First-principles data

wurtzite-derived CdGeN2, missing Cd atom (v_Cd) / HSE06 / trap level E_t − E_v (-/2-): 1.36 eV / trap depth E_c − E_t (-/2-): 0.91 eV
CdMgS2 (I-42d) / r²SCAN / frequency of the strongest IR mode: 320 1/cm / integrated IR intensity (strongest peak): 332 km/mol / total integrated IR intensity: 1302 km/mol / maximum polar-mode LO frequency ω_LO: 395 1/cm
MnAu5 (P4/mmm) / r²SCAN / Mn atomic magnetic moment μ(Mn): 4.15 μ_B
AgCsS3 (C2/c) / MACE-MPA-0 (machine-learned potential) / V/N: 30.7 Å3/atom
ordered Sr0.5Ca0.5P (P-62m), substitutional Si impurity at the P site (Si_P), reduced coordinates (0, 0, 0.19), position 2e / r2SCAN+rVV10 with HSE06 band edges / number of unpaired electrons in the +1 charge state: 2 / number of unpaired electrons in the 0 charge state: 1 / number of unpaired electrons in the -1 charge state: 0.00
PtFe2Ba3O9 (P6_3mc) / r2SCAN+U / average QTAIM charge of Ba: 1.61 e / average QTAIM charge of Fe: 1.92 e / average QTAIM charge of Pt: 1.62 e / average QTAIM charge of O: -1.14 e
RhPtSb2 (P-3m1) / r²SCAN / calculated band-gap energy (incl. SOC): 0.00 eV
Ruddlesden–Popper TiPrNaO4, p-type carriers / HSE06 / max. power factor/τ (T = 300 K): 21 ×10¹⁰ W/(m K² s) / max. power factor/τ (T = 600 K): 45 ×10¹⁰ W/(m K² s) / max. power factor/τ (T = 900 K): 58 ×10¹⁰ W/(m K² s)
Pb0.5Sr0.5SnO3/SrZrO3 heterojunction, strained to Pb0.5Sr0.5SnO3 (001) / a dielectric-dependent hybrid+SOC / ΔE_v (first layer relative to the second layer): 0.909 eV / calculated energy gap of the first layer: 3.290 eV / calculated energy gap of the second layer: 5.906 eV
NaGeP (R3m) / r2SCAN+rVV10 shifted to the HSE06 gap / refractive index perpendicular to the c axis at 589 nm: 3.68 / refractive index along the c axis at 589 nm: 3.24
MnFr2I6 (Fm-3m) / r2SCAN+U+rVV10 / absorptive part of the interband relative permittivity at 3 eV: 0.82 / absorptive part of the interband relative permittivity at 5 eV: 0.67
GaNiLa2Se5 (Cmc2_1) / r²SCAN / electric field gradient V_zz at Ni: 18.4 ×10²¹ V/m² / EFG asymmetry (Ni): 0.57 / size of the Ni NMR quadrupolar coupling C_Q: 72.2 MHz / position of the highest-frequency peak in the nickel NQR spectrum: 38.0 MHz / electric field gradient V_zz at Ga: 1.42 ×10²¹ V/m² / EFG asymmetry (Ga): 0.44
SrAg2S2 (I4/mmm) / WC / calculated smallest direct gap: 0.783 eV
Th(NO3)2(OH)2·2H2O (C2/c) / r2SCAN+rVV10 / vib. free energy (50 K): 161 meV per atom / vib. free energy (100 K): 160 meV per atom / vib. free energy (200 K): 152 meV per atom / vib. free energy (298 K): 138 meV per atom / vib. free energy (600 K): 70 meV per atom / vib. free energy (1000 K): -64 meV per atom
GaPoCl (Pnnm) / r2SCAN+rVV10 / in-plane effective electron mass m*_e,∥: 0.18 m_e / electron DOS mass m_de: 0.25 m_e / effective density of states for electrons at T = 300 K: 3.1e+18 per cm³ / energy separation to the next conduction band: 0.23 eV / m_h*: 0.36 m_e / hole eff. mass (in-plane): 0.26 m_e
Cu2CdGeSe2S2 (Fmm2), Al on Ge's site, in the growth that favours it most / r2SCAN with HSE06 band edges / defect formation energy at mid-gap: 0.57 eV
CuYBaSe3 (Cmcm) / r2SCAN+rVV10 / specific heat at constant volume at 298 K: 0.274 J/g·K
HfCu2Sr2S5 (C2/m), (31-1) surface, terminated by Cu over SrS / r²SCAN / surface energy σ: 0.46 J/m2
InSbS2 (P2_1/m) / G0W0 with spin-orbit coupling / calculated bandgap energy: 0.79 eV
C10H16N4O5 (C2/c) / r2SCAN+rVV10 / n(N 2p) per atom summed over filled states: 3.6 / centre of gravity of the occupied N 2p states with respect to the top of the valence band: -6.17 eV
R-3m KSmS2 (0001)/F-43m InP (111)A junction, fit 3 / r2SCAN+rVV10 / work per unit area to separate the interface into two free surfaces: 0.483 J/m2 / closest atomic contact across the interface: 2.16 angstrom / potential step due to the interface dipole: -4.72 eV
Y4SrGe3Si2O17 (P2_1/m) / HSE06 / calculated smallest direct gap: 5.67 eV / ρ: 4.41 g/cc / ΔE vs. competing phases: 8 meV per atom
OsCsHBr6 (P-1) / r2SCAN+rVV10 / energy above hull (E_hull): 36 meV per atom / cohesive energy (E_coh): 2.94 eV/atom / ρ: 5.18 g/cc / formation energy with SOC: -0.657 eV/atom
CrInMnO4 (Imma) / HSE06 / calculated bandgap energy: 3.42 eV
Zn12Er (I4/mmm), (110) surface, terminated by a half-occupied layer of Zn over 2 Zn and 2 Zn / r²SCAN / directionally averaged tensile surface stress: 2.0 N/m
Ti6Al2O (P-3m1) / r²SCAN (remark: metallic, and in good metals electrons carry most of the heat) / B/G: 3.27 / v_l: 6.69 km/s / transverse elastic wave velocity v_t: 3.12 km/s / average sound velocity: 3.51 km/s / Debye temperature (Θ_D): 424 K / minimum lattice thermal conductivity: 1.2 W/(m·K)
zircon-type VYbO4 / BLYP / V/N: 13.8 Å3/atom; vs experiment: volume = 12.87 Å³/atom (diffraction)
Ti4SnSe8 (R-3m) / r2SCAN+SOC / magnetocrystalline anisotropy constant: -0.065 MJ/m³ / MCA energy: -0.032 meV per magnetic atom / spin contribution to the magnetization: 0.07 T
C3H3BrN2O3 (P21/m), at 4 GPa / HSE06+D3 / calculated smallest direct gap: 3.917 eV
Fe2B (I4/mcm), under biaxial strain of +2.4% in the (001) plane / PBEsol / magnetic moment per atom: 1.16 μB/atom; vs experiment: unstrained Fe2B (Al2Cu type, I4/mcm): saturation moment per atom = 1.28 μB (bulk magnetic measurements)
Sc8Si5C (I-4) / PBEsol / frequency of the lowest Γ-point optical mode (negative values denote imaginary frequencies): 73.44 1/cm
In6TeO12 (R-3), interstitial Te (Te_i), at the allowed chemical potentials that minimize its formation energy / r2SCAN with HSE06 band edges (remark: further charges may be stable) / formation energy at the VBM for charge state +2: 1.59 eV